Formula; Symmetry; Case; experimental value; Method; E_f [eV per atom]
MoCrBH; P4/mbm; no spin; -; r2SCAN meta-GGA; -0.1
Fe3Cr2Si3O12; Ia-3d; -; -; r²SCAN+U; -2.4
CuTaTe2Se; No. 62; -; -; r²SCAN+D4; -0.4
Li4ZnIrO6; No. 5; -; -; r2SCAN meta-GGA; -1.7
LuHf2N2; No. 164; -; -; r2SCAN meta-GGA; -1.5
Ca3MnO4; No. 36; -; -; r²SCAN+rVV10; -2.9
Lu3Y2Pt2Sn; No. 121; -; -; r2SCAN meta-GGA; -1.0
FeAs2; No. 140; no spin; FeAs2 (Pnnm): formation enthalpy = -86 kJ/mol (powder, high-temperature calorimetry by Stolyarova); r2SCAN meta-GGA; 0.3
CoOF; P42/m; -; -; r²SCAN+U; -1.6
WPt3; P63/mmc; -; -; GGA-PBE; -0.2
Sc3WO6; No. 206; -; -; r2SCAN meta-GGA; -3.2
C2N2S; No. 8; -; -; r²SCAN+D4; 0.7
InGa3Te4; No. 160; -; -; HSE06+D3; -0.4
Rb2NiAs2; No. 63; -; -; r2SCAN meta-GGA; -0.3
CuZn4PS3; No. 160; -; -; r2SCAN meta-GGA; -0.7
BaCr2P2; I4/mmm; -; -; r²SCAN+rVV10; -0.8
TiO2; No. 59; -; TiO2 (phase not stated): formation enthalpy = -944.7 kJ/mol (from enthalpy of combustion of the metal); r²SCAN+rVV10; -3.3
ZrSeS2; No. 11; -; -; r²SCAN+rVV10; -1.4
ScInN2; No. 166; -; -; GGA-PBEsol; -1.0
HfTaNiP; No. 11; -; -; r2SCAN meta-GGA; -0.9
LiRhIn2; No. 225; -; -; r2SCAN meta-GGA; -0.5
GaScIn2N4; No. 160; -; -; PET-OMat-S+D3(BJ) (machine-learned potential); -0.5
HgSc2S4; No. 227; -; -; r2SCAN meta-GGA; -1.6
LaCoIr2Si2; No. 65; -; -; GGA-PBE; -0.8